We ran r²SCANh on orthorhombic LuFeO3 and found that its local spin moment on Fe is 3.93 μ_B. As measured, LuFeO3 (P63cm) has an ordered moment of 2.84 μB (for Fe, 6 K, neutron diffraction).
When Fe2GeO4 in Fd-3m is calculated with LDA, the local spin moment on Fe is 3.27 μ_B. Measurements on it find an ordered moment of 3 μB (for Fe, give or take 0.1, in a non-coplanar order with six propagation vectors, by neutron diffraction, on a single crystal).
We ran revPBE+D3 on La4FeSb2Se10 in Pbcm (remark: D3 may have made this false) and found that its local spin moment on Fe is 3.04 μ_B.
When bcc Fe in Im-3m is calculated with LAK, the local spin moment on Fe is 3.02 μ_B. In the lab, it shows an ordered moment of 2.18 μB (for Fe, spin moment, 3d plus 4s, neutron diffraction).
When magnetite (Fe3O4) in Fd-3m is calculated with LAK, the local spin moment on Fe is 3.72 μ_B. Experimentally, it has an ordered moment of 3.6 μB (single crystal, for Fe, 298 K, B (octahedral) site, possibly 1.2% Ti, room temperature uncertain).